DFT results

We ran r2SCAN on Cd4Zn3S6Se [R3m] and found that its mean atomic volume is 23.3 Å³ per atom.
When CoPt3 [Pm-3m] is calculated with r2SCAN+rVV10, the mean atomic volume is 14.3 Å³ per atom. In the lab, it shows a volume of 14.06 Å³/atom (diffraction).
We ran r2SCAN on NaAlSeS [C2] and found that its highest zone-center phonon frequency of the computed cell is 487.8 1/cm and its enthalpy of mixing ΔH_mix from the C2/c end members NaAlSe2 and NaAlS2 is 5.828 meV/atom.
We ran PBEsol+DMFT on TaRhCoPt [Pmmm] (-0.5% uniaxial strain along [001]) and found that its highest long-lived on-site d-electron moment in the paramagnetic (PM) phase is 0.374 μ_B, its largest unscreened (instantaneous) d-shell local moment is 1.486 μ_B and its mass enhancement factor is 1.467.
When the (001) facet of Mg2Zr [C2/m] is calculated with r2SCAN, the r²SCAN adsorption energy E_ads of molecularly adsorbed H2O is -0.57 eV.
When RbV(SO4)2 [P-3] is calculated with r2SCAN+U, the basal-plane hole effective mass is 3.9 m_e.
We ran r2SCAN on Zr2NbIr9 [P4/mmm] and found that its N(EF) with SOC is 0.53 per eV per atom and its SOC-corrected cohesive energy is 7.01 eV per atom.
When ThPa2Pu3P6 [C2/m] is calculated with r2SCAN, the magnetisation μ0M is 0.66 T and the spin polarisation at the Fermi level is -23 %.
We ran r2SCAN+rVV10 on I41/amd TiO2(112) on Pnma CaTiO3(010) and found that its W_sep is 1.63 J/m², its shortest nearest-neighbour distance across the interface is 1.86 Å and its interface dipole (ID) is 1.08 eV.
When UTeI [Pmmn] is calculated with r2SCAN+rVV10 shifted to the HSE06 gap, the calculated absorption onset energy minus bandgap is 0.02 eV, the photon energy at which the direct absorption coefficient reaches 10 μm⁻¹ is 1.69 eV, the optical absorption coefficient for vertical transitions at a wavelength of 589 nm is 19 per μm and the photovoltaic efficiency limit of a 0.5 μm film from direct optical transitions is 31.5 %.
We ran r2SCAN on MgHfF6 [Fm-3m] (remark: has imaginary modes; without LO-TO splitting) and found that its maximum zone-center phonon frequency (no LO-TO splitting) is 668 1/cm.
We ran r2SCAN+rVV10 on P63/mmc Tl(0001) on Fd-3m ZnGa2O4(111) (remark: this method failed a lab check: work of separation) and found that its W_sep is 1.70 J/m².
When CaCu2O4 [I4_1/a] is calculated with phonons at Γ and the response to a field (r2SCAN+U+rVV10), the total (electronic + ionic) dielectric constant passed to AMSET is 11.3 and the effective energy of the polar optical phonons is 50 meV.
When C10H8Br2CdN2 [C2/c] is calculated with r2SCAN+rVV10, the conduction-band effective mass is 3.90 m_e.
When SiP [P-3m1] is calculated with rVV10, the softest optical mode frequency at q = 0 (negative if unstable) is 109.6 1/cm, the directionally averaged lattice thermal conductivity κL at 300 K is 61.26 W m-1 K-1, the lattice contribution to the thermal conductivity normal to the c axis at 300 K is 89.88 W m-1 K-1, the lattice thermal conductivity κL along c at 300 K is 4.002 W m-1 K-1 and the directionally averaged lattice thermal conductivity at 300 K without isotope scattering is 62.76 W m-1 K-1.
We ran r2SCAN+rVV10 on AlSe [P-6m2] and found that its density ρ is 3.52 g/cm³, its signed distance to the hull of all other phases (positive above) is 11 meV/atom and its crystal binding energy relative to isolated atoms is 4.04 eV per atom.